| Formula | Symmetry | Case | Method | Volume in PBE [Å³ per atom] | Formation energy in PBE [eV per atom] | experimental value |
|---|---|---|---|---|---|---|
| titanium nitride Ti7N8 | No. 225 | compare: mixture | PBE | 9.98 | -1.589 | - |
| palmierite-type Ba3Nb2O8 | No. 166 | compare: mixture | PBE | 17.88 | -2.919 | volume = 17.29 Å³/atom (diffraction) |